1. intermetallic Co4PtNi (Pmm2, no. 25): BEEF-vdW calculated E_gap 0.00 eV
2. EuB4O7 (Pmn21): HSE06 calculated E_gap 4.83 eV
3. CsAuF6 (R-3m), +0.5% biaxial strain in the (0001) plane: PBEsol+D3(BJ) calculated E_gap 2.10 eV
4. α-LiGaO2: HSE06 calculated E_gap 5.95 eV; vs expt.: LiGaO2 (orthorhombic, Pna21): band gap = 5.6 eV
5. face-centered cubic Ag, +3% biaxial strain in the (111) plane, other dimensions held: HSE06 calculated E_gap 0.00 eV; vs expt.: unstrained Ag (Fm-3m): band gap = 0 eV (a metal, no gap)
6. intermetallic BaCaZn2Sn2 (P-3m1, no. 164): r2SCAN calculated E_gap 0.00 eV
7. intermetallic TaIr2Cu (I4/mmm, no. 139), (100) surface plane, 7.9 Å film: mBEEF calculated E_gap 0.00 eV
8. WSSe (Pm): rev-vdW-DF2 calculated E_gap 0.92 eV; vs expt.: WSSe (P3m1): optical gap = 1.89 eV (film, 1 layer, 4 K, reflectance contrast and photoluminescence)
9. Hf2TaSSe5 (Cm, no. 8): BEEF-vdW calculated E_gap 0.00 eV
10. SrAuSbSe3 (P21/m), (010) surface, 6.0 Å film: HISS calculated E_gap 1.57 eV
11. LaZn3AlTi3O12 (R-3, no. 148): HSE06 calculated E_gap 3.20 eV
12. AgZrGe2O7 (C2, no. 5): HSE06 calculated E_gap 2.06 eV